Simulation summary

| Crystal | Symmetry | Case | Theory | Result | lab value |
|---|---|---|---|---|---|
| GaAlN2 | R-3m | - | PBEsol | elastic tensor component C33 588.4 GPa; elastic tensor component C44 146.1 GPa; Hill-averaged Poisson ratio 0.211; longitudinal wave velocity of the polycrystalline aggregate 9.103 km s⁻¹; v_t (polycrystal) 5.511 km s⁻¹; Debye characteristic temperature from elastic data 876.7 K | - |
| Ta2VMoC2 | P3m1 | - | r2SCAN | elastic tensor component C33 484.5 GPa; elastic tensor component C44 105.9 GPa; Hill-averaged Poisson ratio 0.281; longitudinal wave velocity of the polycrystalline aggregate 6.171 km s⁻¹; v_t (polycrystal) 3.407 km s⁻¹; Debye characteristic temperature from elastic data 484.0 K | - |
| AlH3 | R-3c, #167 | P = 1.5 GPa | PBEsol | elastic tensor component C33 133.3 GPa; elastic tensor component C44 61.56 GPa; Hill-averaged Poisson ratio 0.091; longitudinal wave velocity of the polycrystalline aggregate 8.375 km s⁻¹; v_t (polycrystal) 5.617 km s⁻¹; Debye characteristic temperature from elastic data 924.4 K | - |
| ordered Ge0.75Si0.25 | P-4m2, #115 | - | PBEsol | elastic tensor component C33 125.4 GPa; elastic tensor component C44 64.85 GPa; Hill-averaged Poisson ratio 0.212; empirically predicted hardness H_V 7.973 GPa; longitudinal wave velocity of the polycrystalline aggregate 5.577 km s⁻¹; v_t (polycrystal) 3.372 km s⁻¹ | - |
| ordered Mg0.5Zn0.5Se | R-3m, #166 | (0001) in-plane biaxial strain of -1% | PBEsol | elastic tensor component C33 138.0 GPa; elastic tensor component C44 36.72 GPa; strain energy per atom 2.016 meV atom⁻¹; mean in-plane stress σ_∥ (positive = tensile) -1.533 GPa; Hill-averaged Poisson ratio 0.278; longitudinal wave velocity of the polycrystalline aggregate 4.920 km s⁻¹ | - |
| AlBAs2 | P-4m2, #115 | - | PBEsol | elastic tensor component C33 188.4 GPa; elastic tensor component C44 72.85 GPa; Hill-averaged Poisson ratio 0.235; empirically predicted hardness H_V 9.348 GPa; longitudinal wave velocity of the polycrystalline aggregate 6.429 km s⁻¹; v_t (polycrystal) 3.786 km s⁻¹ | - |
| MoTi2N3 | I4/mmm | - | r2SCAN | elastic tensor component C33 639.0 GPa; elastic tensor component C44 89.14 GPa; ħω_p (directional average) 6.984 eV; in-plane Drude plasma frequency 7.823 eV; intraband plasma energy for polarisation parallel to the c axis 4.893 eV; bulk resistivity × MFP, directional mean 6.330 10⁻¹⁶ Ω m² | - |
| rutile-type SiO2 | - | - | PBEsol | elastic tensor component C33 720.5 GPa; elastic tensor component C44 244.1 GPa; Hill-averaged Poisson ratio 0.208; longitudinal wave velocity of the polycrystalline aggregate 11.67 km s⁻¹; v_t (polycrystal) 7.084 km s⁻¹; Debye characteristic temperature from elastic data 1174 K | C33 = 776 GPa (stishovite (rutile structure), 298 K), C44 = 252 GPa (stishovite (rutile structure), 298 K), Poisson's ratio = 0.204 (ultrasonic sound velocities), longitudinal speed of sound = 11.78 km/s (stishovite, polycrystal, 298 K, ultrasonic interferometry), transverse speed of sound = 7.16 km/s (stishovite, 300 K), Debye temperature = 1217 K (stishovite, from elastic constants, from room-temperature mean sound velocity) |